First-principles data

crystal  space group  case  expt.  functional  result
trigonal ordered In$_{0.5}$Ga$_{0.5}$Se  P-3m1  two-dimensional (2D) nanosheet, 4L  -  PET-OMat-S+D3(BJ) (machine-learned potential)  energy of cleavage 0.34 J m⁻²
L12 NbRh$_{3}$  -  -  -  PET-OMAD-S (machine-learned potential)  G$_{VRH}$ 145.6 GPa; Hill-averaged Young's modulus 365.5 GPa; C$_{11}$ 390.5 GPa; C$_{12}$ 178.4 GPa; C$_{44}$ 179.9 GPa; Poisson's ratio (Voigt–Reuss–Hill average) 0.256
cubic cesium iodide (CsI)  Pm-3m  at the lattice parameters of TlI  unstrained CsI (CsCl type, Pm-3m): shear modulus 7.28 GPa (295 K, Hill average of measured single-crystal constants, ultrasonic pulse); unstrained CsI (cubic, Pm-3m): Young's modulus 18 GPa (293 K, polycrystal average from single-crystal data)  DFT-r2SCAN  G$_{VRH}$ 17.78 GPa; Hill-averaged Young's modulus 46.11 GPa; C$_{11}$ 52.18 GPa; C$_{12}$ 30.63 GPa; C$_{44}$ 24.87 GPa
L10 AuCu  P4/mmm  +0.5% biaxial strain in the (001) plane  unstrained AuCu (P4/mmm): volume 14.39 Å³/atom (diffraction)  EAM (force field)  mean atomic volume 14.4 Å³/atom
orthorhombic W$_{2}$CoB$_{2}$  Immm  -  volume 10.26 Å³/atom (diffraction)  PET-OMat-S (machine-learned potential)  mean atomic volume 10.3 Å³/atom
triclinic K$_{2}$Ag$_{4}$Cr$_{3}$O$_{12}$  P1  -  -  DFT-PBEsol  E$_{f}$ -1.38 eV atom⁻¹
cubic Nb$_{3}$Ag  Pm-3m  -  -  DFT-PBEsol  mean density of states in a window of roughly ±0.2 eV centred on E$_{F}$ 1.267 states/eV per atom; avg. Fermi velocity v$_{F}$ 3.836 10⁵ m/s; unscreened plasma energy averaged over polarisation directions 6.345 eV; (ρλ)_avg over directions 5.871 10⁻¹⁶ Ω m²
SiSn  P-6m2  -  -  DFT-PBE  E$_{f}$ 0.14 eV atom⁻¹